When NaCl-type SnAs is calculated with PET-OMAD-S (machine-learned potential), the orientation-averaged linear thermal expansion coefficient αL(300 K) is 18.35 10⁻⁶/K, the average Grüneisen parameter at 300 K is 2.193, the heat capacity at constant pressure (300 K) is 50.54 J/(mol K) and the entropy at 298.15 K is 88.02 J/(mol K).

We ran PET-OMAD-S (machine-learned potential) on minrecordite CaZnC2O6 and found that its orientation-averaged linear thermal expansion coefficient αL(300 K) is 6.939 10⁻⁶/K, its average Grüneisen parameter at 300 K is 0.765, its heat capacity at constant pressure (300 K) is 161.3 J/(mol K) and its entropy at 298.15 K is 177.6 J/(mol K).

When Ta8Ni8GeSi7 (Pm) is calculated with r²SCAN, quasi-harmonic to first order, at constant pressure, with the electrons' part, if any, the heat capacity at constant pressure at 300 K (r2SCAN) is 547 J/(mol K).

We ran PET-OMAD-S (machine-learned potential) on rock-salt SnSb (Fm-3m) and found that its orientation-averaged linear thermal expansion coefficient αL(300 K) is 18.97 10⁻⁶/K, its average Grüneisen parameter at 300 K is 2.151, its heat capacity at constant pressure (300 K) is 50.84 J/(mol K) and its entropy at 298.15 K is 94.34 J/(mol K). As measured, SnSb (phase not stated) has a linear thermal expansion coefficient of 15.8 10⁻⁶/K (298 K).

We ran DFT (PBE) on fcc Al (pressure: 5 GPa) and found that its orientation-averaged linear thermal expansion coefficient αL(300 K) is 15.25 10⁻⁶/K, its average Grüneisen parameter at 300 K is 1.911, its heat capacity at constant pressure (300 K) is 23.20 J/(mol K) and its entropy at 298.15 K is 24.92 J/(mol K). When Al (Fm-3m) at ambient pressure is measured, the linear thermal expansion coefficient is 25 10⁻⁶/K (at STP), the Grüneisen parameter is 2.2 (295 K, from tabulated expansion), the heat capacity is 24.35 J/(mol K) (298.15 K) and the standard entropy is 28.33 J/(mol K) (298.15 K).

When YThCTe (R3m) is calculated with PBEsol, quasi-harmonic to first order, at constant pressure, the PBEsol specific heat at constant pressure at 300 K is 95.2 J/(mol K).

When orthorhombic V2As (Pmmn) (double counting: fixed, kelvin: 600) is calculated with PBEsol+DMFT at 600 K with a fixed double counting, the share of the density of states projected onto magnetic ions at the poorer gap edge in dynamical mean-field theory (0 if there is no gap or a wide band sets it) is 0.0 % and the electronic heat capacity coefficient by DMFT is 13.8 mJ/(mol K²).

When hexagonal U2V (P6/mmm) is calculated with PBEsol, harmonic, the PBEsol first phonon gap edge ratio (upper/lower, 1 if gapless) is 1, the harmonic ZPVE at the GGA-PBEsol level is 27.9 meV per atom and the vibrational contribution to the entropy at T = 298 K from DFT-PBEsol is 106.8 J/(mol K).

We ran DFT (PBEsol) on B1 ZrN (pressure: 2.5 GPa) and found that its orientation-averaged linear thermal expansion coefficient αL(300 K) is 5.872 10⁻⁶/K, its average Grüneisen parameter at 300 K is 1.768, its heat capacity at constant pressure (300 K) is 39.80 J/(mol K) and its entropy at 298.15 K is 37.30 J/(mol K). Experimentally, ZrN (B1 (NaCl), Fm-3m) at ambient pressure has a linear thermal expansion coefficient of 7.2 10⁻⁶/K. Experimentally, ZrN (Fm-3m) at ambient pressure has a heat capacity of 40.4 J/(mol K) (298 K) and a standard entropy of 9.29 cal/(mol K) (298 K, S298 - S0, without zero-point entropy).

We ran PET-OMat, harmonic (on a structure that the potential relaxed and DFT didn't) on ZrVF6 (Fm-3m) and found that its upper edge divided by lower edge of the lowest-frequency gap in the phonon spectrum computed with a machine-learning force field (1 without a gap) is 1.07, its EZP (ML potential) is 49.3 meV per atom, its vibrational contribution to the entropy at T = 298 K (ML potential) is 212.0 J/(mol K) and its MLIP harmonic CV(298 K) is 168.8 J/(mol K).

When tetragonal HfGeS (P4/nmm) is calculated with PET-OMAD-S (machine-learned potential), the orientation-averaged linear thermal expansion coefficient αL(300 K) is 8.949 10⁻⁶/K, the average Grüneisen parameter at 300 K is 1.562, the heat capacity at constant pressure (300 K) is 70.05 J/(mol K) and the entropy at 298.15 K is 91.35 J/(mol K).

We ran PBEsol+DMFT at 600 K with a fixed double counting on thiospinel NiCo2S4 (double counting: fixed, kelvin: 600) and found that its share of the density of states projected onto magnetic ions at the poorer gap edge in dynamical mean-field theory (0 if there is no gap or a wide band sets it) is 0.0 % and its electronic heat capacity coefficient by DMFT is 9.8 mJ/(mol K²).

When tetragonal LuIr2BeSi (I4mm) (element: Ir) is calculated with PBEsol, harmonic, at constant volume, the harmonic Cv(298 K) from PBEsol is 107.0 J/(mol K).

We ran a learned potential, quasi-harmonic to first order, at constant pressure, on a structure that the potential relaxed and DFT didn't on hexagonal Zr5Ga3H (P6_3/mcm) and found that its Cp at 300 K (MLIP) is 208.8 J/(mol K).

We ran PBEsol, harmonic, at constant volume on tetragonal Ba3TiS5 (I4/mcm) (element: Ba) and found that its harmonic Cv(298 K) from PBEsol is 207.9 J/(mol K).

When trigonal Li5Ni3Si4 (P-3m1) is calculated with r²SCAN, harmonic, the r2SCAN ratio of the top to the bottom of the first phonon gap (1 if gapless) is 1, the zero-point energy (r2SCAN) is 56.8 meV per atom and the entropy of lattice vibrations at 298 K at the r2SCAN level is 245 J/(mol K).

When CaMg2Sb2 (C2/m) is calculated with PET-OMAD-S (machine-learned potential), the orientation-averaged linear thermal expansion coefficient αL(300 K) is 15.88 10⁻⁶/K, the average Grüneisen parameter at 300 K is 1.335, the heat capacity at constant pressure (300 K) is 120.60 J/(mol K) and the entropy at 298.15 K is 182.50 J/(mol K).

We ran DFT (PBEsol) on WZ InP and found that its entropy at 298.15 K is 64.92 J/(mol K). In experiments on InP (F-43m), the standard entropy is 59.8 J/(mol K) (298.15 K, evaluated compilation).

We ran DFT (PBEsol) on hawleyite (CdS) and found that its orientation-averaged linear thermal expansion coefficient αL(300 K) is 3.629 10⁻⁶/K, its average Grüneisen parameter at 300 K is 0.432, its heat capacity at constant pressure (300 K) is 46.36 J/(mol K) and its entropy at 298.15 K is 72.80 J/(mol K). In the lab, CdS (P63mc) shows a Grüneisen parameter of 0.49 (298 K) and a heat capacity of 46.2 J/(mol K). In the lab, CdS (hexagonal, P63mc) shows a linear thermal expansion coefficient of 4 10⁻⁶/K (300 K). In the lab, CdS (wurtzite, P63mc) shows a standard entropy of 71 J/(mol K) (298 K).

We ran a learned potential, quasi-harmonic to first order, at constant pressure, on a structure that the potential relaxed and DFT didn't on Ca2Y2Sb3 (I213) and found that its Cp at 300 K (MLIP) is 171.5 J/(mol K).

When tetragonal LaPtSi3 (I4mm) is calculated with PBEsol, harmonic, the PBEsol first phonon gap edge ratio (upper/lower, 1 if gapless) is 1.05, the harmonic ZPVE at the GGA-PBEsol level is 39.4 meV per atom and the vibrational contribution to the entropy at T = 298 K from DFT-PBEsol is 148.0 J/(mol K).

We ran a learned potential, quasi-harmonic to first order, at constant pressure, on a structure that the potential relaxed and DFT didn't on cubic Ba2La2Sb3 (I2_13) and found that its Cp at 300 K (MLIP) is 174.3 J/(mol K).

We ran DFT (PBEsol) on tetragonal Cd3MgS4 (P-4m2) and found that its frequency of the lowest Γ-point optical mode (negative values denote imaginary frequencies) is 47.15 cm⁻¹, its orientation-averaged linear thermal expansion coefficient αL(300 K) is 4.120 10⁻⁶/K, its average Grüneisen parameter at 300 K is 0.478, its heat capacity at constant pressure (300 K) is 183.04 J/(mol K) and its entropy at 298.15 K is 269.20 J/(mol K).

We ran PBEsol, harmonic on hexagonal CaGa2 (P6_3/mmc) and found that its PBEsol first phonon gap edge ratio (upper/lower, 1 if gapless) is 1, its harmonic ZPVE at the GGA-PBEsol level is 29.0 meV per atom, its vibrational contribution to the entropy at T = 298 K from DFT-PBEsol is 103.8 J/(mol K) and its harmonic Cv(298 K) from PBEsol is 71.1 J/(mol K).